Computed values

Ga₂S₃ [C2/m]
functional: HSE
theoretical band gap: 2.33 eV
experiment: Ga2S3 (monoclinic, Cc): band gap = 3.05 eV (single crystal, 300 K, thermoreflectance)

ZrHfO₄ [Pc], complex of a Mg substitutional on Hf and a Mg substitutional on Hf, ordered alloy phase
functional: HSE
remark: the host may rearrange around Mg_Hf–Mg_Hf(-2); Mg_Hf–Mg_Hf(-4) can rearrange into a lower defect; Mg_Hf–Mg_Hf(-4) may not be converged
(4-/2-) level relative to the valence band maximum: 1.99 eV
(4-/2-) level's depth below the conduction band minimum: 3.59 eV

post-perovskite PtCaO₃
functional: BEEF-vdW
bulk modulus: 136 GPa

CaSrSi [Pnma]
functional: r²SCAN
wavenumber of the highest-lying longitudinal polar phonon: 277 cm⁻¹

Sn₃₀Mo₂Ge₁₅Si₁₅Sb₂ [P1]
functional: r²SCAN
magnetization M: 0.00 μB/atom

MnCaSi [P4/nmm]
functional: r2SCAN+rVV10
volume: 20.5 Å³ per atom
experiment: volume = 20.81 Å³/atom (diffraction)

As₂Te₂S [R3̄m], conduction electrons
functional: r2SCAN+SOC
remark: The undoped crystal's own electrons and holes change the coefficient by 10 μV/K or more up to 10¹⁸ per cm³ at 600 K and up to 10¹⁹ at 900 K, and the second set's often at heavier doping and lower temperature too. Those values hang on the gap, and on giving electrons and holes the same relaxation time. r2SCAN usually makes a gap too narrow. HSE06 gives these bands a gap of 0.81 eV
peak thermoelectric power factor per relaxation time at room temperature for a thermopower magnitude of 100 μV/K or more: 6.7 ×10¹⁰ W/(m K² s)

NaCl-type SnAs
functional: r²SCAN
volume: 23.8 Å³ per atom